Simulation summary

Ni2Co2SeS7 (P1) by r2SCAN+DMFT at 600 K with a fixed double counting => DMFT magnetic-ion character of the band-edge states (lesser of the two edge values, 0 if there is no gap or a broad band defines it) 0.00 %
MgHf2S4 (C2/m) by DFT-r2SCAN (remark: metallic, and in good metals electrons carry most of the heat) => bulk modulus divided by modulus of rigidity 1.72, compressional wave velocity 4.71 km s⁻¹, transverse speed of sound 2.69 km s⁻¹, average sound speed v_avg 2.99 km s⁻¹, T_D 330 K, minimum lattice thermal conductivity 0.77 W/(m·K)
a-(In2O3)0.538(MgO)0.308(SnO2)0.154 by r2SCAN+rVV10 (remark: a learned potential made the glass) => harmonic phonon specific heat at 100 K 0.172 J/(g K), harmonic phonon specific heat at 150 K 0.255 J/(g K), harmonic phonon specific heat at 200 K 0.319 J/(g K), harmonic phonon specific heat at 250 K 0.366 J/(g K), harmonic phonon specific heat at room temperature 0.398 J/(g K), harmonic phonon specific heat at 400 K 0.439 J/(g K)
tetragonal Ga5HfRh (P4/mmm) by DFT-r2SCAN => C11 200 GPa, C12 56.2 GPa, C13 93.7 GPa, C33 208 GPa, C44 51.0 GPa, C66 33.5 GPa
SrGa3Sn (Imm2) by DFT-r2SCAN => bare plasma frequency ω_pl 5.53 eV, r.m.s. Fermi speed 10.9 ×10⁵ m/s, λ × ρ_0 19.4 ×10⁻¹⁶ Ω m², lowest Drude plasma frequency 2.08 eV, highest plasma frequency ω_p in any direction 7.63 eV, ρ × λ (best axis) 11.1 ×10⁻¹⁶ Ω m²
orthorhombic Au4S3Tl2 (Pmmn) by DFT-r2SCAN => C11 58.7 GPa, C12 17.0 GPa, C13 25.4 GPa, C22 33.5 GPa, C23 19.9 GPa, C33 38.7 GPa
B20 AlPd, holes by r2SCAN + spin-orbit coupling (remark: The undoped crystal's own electrons and holes change the coefficient by 10 μV/K or more up to 10²¹ per cm³ at 300 K, up to 10²¹ at 600 K and up to 10²¹ at 900 K, and the second set's often at heavier doping and lower temperature too. Those values hang on the overlap, and on giving electrons and holes the same relaxation time. HSE06 gives these bands no gap) => thermoelectric power (TEP) at 900 K with doping of 1e+18 per cubic centimetre 32 uV/K, thermoelectric power (TEP) at 900 K with doping of 1e+19 per cubic centimetre 32 uV/K, thermoelectric power (TEP) at 900 K with doping of 1e+20 per cubic centimetre 32 uV/K, thermoelectric power (TEP) at 900 K with doping of 1e+21 per cubic centimetre 33 uV/K
orthorhombic CoFe3Mn(010) slab (Imm2), 3.5 Å thick by HSEsol => N(E) within ~0.2 eV of E_F 0.207 states/eV per atom, spin polarisation in the vicinity of the Fermi level 34.08 %
orthorhombic In3La4Sn (Pmm2) by DFT-r2SCAN => La 5d orbital occupancy per atom 2.0, centre of gravity of the occupied La 5d states with respect to the Fermi energy -1.34 eV, La 4f orbital occupancy per atom 0.1, centre of gravity of the occupied La 4f states with respect to the Fermi energy -0.96 eV, In 5s orbital occupancy per atom 1.1, centre of gravity of the occupied In 5s states with respect to the Fermi energy -5.18 eV
tetragonal BrNiO (P4/nmm) by r2SCAN+U+rVV10 => Ni 3d partial density of states at the Fermi level per eV per Ni atom 0.11, O 2p partial density of states at the Fermi level per eV per O atom 0.26, Br 4p partial density of states at the Fermi level per eV per Br atom 0.53
rhombohedral MnNi3ScZr (R3m) by DFT-r2SCAN => size of the Zr NMR quadrupolar coupling C_Q 7.79 MHz, highest nuclear quadrupole resonance frequency of zirconium 2.34 MHz, electric field gradient V_zz at Mn -3.37 ×10²¹ V/m², Mn-site field-gradient asymmetry parameter 0.00, size of the Mn NMR quadrupolar coupling C_Q 26.9 MHz, highest nuclear quadrupole resonance frequency of manganese 8.08 MHz
18H-CSi by DFT-r2SCAN => largest linear electro-optic coefficient 0.29 pm/V, maximum n³r 4.99 pm/V, largest n³r divided by the dielectric constant along the field 0.51 pm/V
rhombohedral NiO2Zn (R-3m) by HSE06 (on a learned potential's structures, which DFT didn't relax again where its forces were small, with any size correction from that potential's own relaxations, and in HSE06's lattice) (remark: here with no correction for the supercell's size) => HSE06 migration energy for vacancy-mediated O diffusion along the most favorable pathway 1.66 eV
KNdW2O8 (C2/m), (11-1) surface, ending in O over O by DFT-r2SCAN (remark: 4f levels left out) => mean tensile surface stress (τ_11 + τ_22)/2 1.3 N/m
cubic La2O3 (Ia-3), electrons by r2SCAN + spin-orbit coupling => thermoelectric power (TEP) at 600 K with doping of 1e+18 per cubic centimetre -537 uV/K, thermoelectric power (TEP) at 600 K with doping of 1e+19 per cubic centimetre -340 uV/K, thermoelectric power (TEP) at 600 K with doping of 1e+20 per cubic centimetre -157 uV/K
rhombohedral NiO3Ti (R3c) by r2SCAN+U => electric field gradient V_zz at Ni -0.23 ×10²¹ V/m², Ni-site field-gradient asymmetry parameter 0.00, size of the Ni NMR quadrupolar coupling C_Q 0.913 MHz, highest nuclear quadrupole resonance frequency of nickel 0.457 MHz, electric field gradient V_zz at Ti 2.22 ×10²¹ V/m², Ti-site field-gradient asymmetry parameter 0.00
monoclinic Ag5In4Ni (C2/m), +2.4% equibiaxial strain in (001), other strain components zero by DFT-HSE06 => N(E) within ~0.2 eV of E_F 0.364 states/eV per atom, ⟨σ_∥⟩ (tension positive) 2.873 GPa
monoclinic La3MgRh (C2/m) by DFT-r2SCAN => reflectance (λ = 450 nm) 52 %, reflectance (λ = 550 nm) 56 %, reflectance (λ = 633 nm) 61 %, reflectance (λ = 650 nm) 62 %
monoclinic Au8MgPt2 (C2/m) by DFT-r2SCAN => E_f -0.14 eV atom⁻¹
orthorhombic Al4Ga4La3 (Immm) by DFT-r2SCAN => Ga 4p orbital occupancy per atom 2.3, centre of gravity of the occupied Ga 4p states with respect to the Fermi energy -2.70 eV, Al 3p orbital occupancy per atom 2.0, centre of gravity of the occupied Al 3p states with respect to the Fermi energy -3.07 eV
orthorhombic Al2LaPt3 (Cmcm) by DFT-r2SCAN => mean La Bader volume 21.5 Å³, mean Pt Bader volume 26.7 Å³, mean Al Bader volume 5.8 Å³
orthorhombic Sc2SrTe4 (Cmcm) by r2SCAN+rVV10 => E_hull 33 meV/atom, energy of cohesion 4.50 eV atom⁻¹, ρ 5.32 g/cm3, formation energy with SOC -1.578 eV atom⁻¹
Ti8Sb (I4/mmm) by DFT-r2SCAN => C11 192 GPa, C12 50.9 GPa, C13 107 GPa, C33 140 GPa, C44 101 GPa, C66 15.7 GPa
tetragonal Fe2Hf3Ni (P4/mmm), uniaxial [100] strain of +3% by DFT-HSE06 (remark: doubtful) => strain energy 9.335 meV/atom
MnFe2Si (Fm-3m), +3.6% shear strain between [110] and [001] by v2-sregTM => net spin moment 0.75 Bohr magnetons per atom [experiment: unstrained MnFe2Si (Fm-3m): saturation moment per atom = 0.525 μB (magnetization)]
rhombohedral Br2CaSr (R-3m), under uniaxial strain of +3% in the [1-100] direction, other dimensions fixed by DFT-PBEsol => frequency of the lowest Γ-point optical mode (negative values denote imaginary frequencies) 33.78 cm-1
tetragonal Bi2BrO4Pr (P4/mmm) by DFT-r2SCAN => E_f -2.09 eV atom⁻¹
CaRuRhC2 (I-4m2), (100) surface, 3.7 Å film by DFT-HSE06 (remark: doubtful) => work function Φ 4.75 eV
monoclinic Al2Ga3N4P (Cm), (010) in-plane biaxial strain of +1% by DFT-r2SCAN => frequency of the lowest Γ-point optical mode (negative values denote imaginary frequencies) 113.4 cm-1
orthorhombic CrPd2 (Fmmm) by SevenNet-0 (machine-learned potential) => G_H 53.59 GPa, modulus of elasticity (Hill average) 148.3 GPa, highest Γ-point phonon frequency of the simulation cell 240.8 cm-1, VRH Poisson's ratio 0.384, speed of sound (longitudinal, polycrystalline) 5.235 km s⁻¹, aggregate shear-wave velocity V_S 2.273 km s⁻¹
tetragonal NbNiO6Sr2 (I4/m) by DFT-r2SCAN (remark: the magnetic order is undecided) => maximum local magnetic moment 0.94 Bohr magnetons, saturation magnetisation μ_0M_s 0.10 T, absolute spin polarisation at the Fermi level 100 %, E(lowest non-FM order) − E(FM) 0.0 meV per magnetic atom
tetragonal IrPtRh (I4mm) by DFT-r2SCAN => resistivity–mean free path product along the worst axis 5.13 ×10⁻¹⁶ Ω m²